Q: What does PBEsol+DMFT give for PtSSe3Ti (Pm) (+1.5% biaxial strain parallel to (100), zero out-of-plane strain)?
A: The largest paramagnetic-state d-shell local moment at long times is 0.051 μ_B and the maximum short-time (τ = 0) d-shell moment is 1.473 μ_B.

Task: estimate the LDA result for Al2CFe2La2 (C2/m) (biaxially strained by +1.6% in the (001) plane).
Answer: density of states within about 0.2 eV of the Fermi energy 0.735 states/eV per atom, strain-induced change in total energy 4.591 meV atom⁻¹ and average in-plane stress (tensile positive) 2.536 GPa

Experiment gives CaH2O2 (P-3m1) a volume of 10.96 Å³/atom (diffraction).
Q: What does r2SCAN+rVV10 give for portlandite (CaH2O2)?
A: The V/N is 10 Å^3/atom.

Q: What does r2SCAN+U+rVV10 give for CaCl8Co2K (P-1)?
A: The modulus of the calcium nuclear quadrupole coupling e²Qq/h is 0.630 MHz, the highest ν_NQR(Ca) is 0.126 MHz, the main component Vzz of the EFG tensor at Co is -5.90 ×10²¹ V/m², the η of the EFG at Co is 0.08, the modulus of the cobalt nuclear quadrupole coupling e²Qq/h is 59.9 MHz and the highest ν_NQR(Co) is 12.8 MHz.

Task: estimate the r2SCAN with HSE06 band edges result for an Y antisite on the Cu site in CuS7SiY3 (P63) (at the defect's most favorable μ limit) (remark: further charges may be stable).
Answer: formation energy (charge +2, Fermi level at VBM) -0.82 eV

Q: What does r2SCAN with HSE06 band edges give for vanadium-site Si in ILaO9V2 (Pbcm) (4c site (0.47, 0.25, 0)) (remark: further charges may be stable)?
A: The trap level Et − Ev (0/-1) is 1.39 eV and the trap depth Ec − Et (0/-1) is 2.56 eV.

Q: What does r2SCAN give for BaK2O7Sb2 (I4/mmm)?
A: The modulus of the barium nuclear quadrupole coupling e²Qq/h is 9.83 MHz, the highest ν_NQR(Ba) is 4.91 MHz, the main component Vzz of the EFG tensor at Sb is -14.4 ×10²¹ V/m², the η of the EFG at Sb is 0.00, the modulus of the antimony nuclear quadrupole coupling e²Qq/h is 189 MHz and the highest ν_NQR(Sb) is 56.8 MHz.

Q: What does G0W0 from PBE give for BiO9SmW2 (Pnma) (r²SCAN-relaxed geometry) (remark: 4f levels left out)?
A: The calculated energy gap is 4.6 eV.

Q: What does HSE06+SOC give for holes in the valence band of Bi2O2S (P-3m1)?
A: The thermoelectric power at 600 K and a carrier density of 1e+18 cm⁻³ is 705 μV/K, the thermoelectric power at 600 K and a carrier density of 1e+19 cm⁻³ is 507 μV/K, the thermoelectric power at 600 K and a carrier density of 1e+20 cm⁻³ is 316 μV/K and the thermoelectric power at 600 K and a carrier density of 1e+21 cm⁻³ is 149 μV/K.

Task: estimate the HSE06 result for Ga6LaPd (P4/mmm) (remark: doubtful).
Answer: density of states within about 0.2 eV of the Fermi energy 0.247 states/eV per atom

In the lab, O5Ta2 (Amm2) shows a band gap of 4.0 eV (powder, diffuse reflectance).
Task: estimate the GW (G0W0 from r2SCAN) result for O5Ta2 (Pmmn).
Answer: calculated energy gap 4.2 eV

Q: What does PET-OMAD-S (machine-learned potential) give for TiGa3N4 (Pm-3m)?
A: The Hill shear modulus is 149.2 GPa, the E_Hill is 371.5 GPa, the max. Γ phonon freq. (computed cell) is 588.5 cm⁻¹, the ΔH_mix relative to GaN (Fm-3m) and TiN (Fm-3m) is 116.9 meV atom⁻¹, the Voigt-Reuss-Hill Poisson ratio ν_VRH is 0.245 and the polycrystalline longitudinal elastic wave velocity vl is 8.043 km s⁻¹.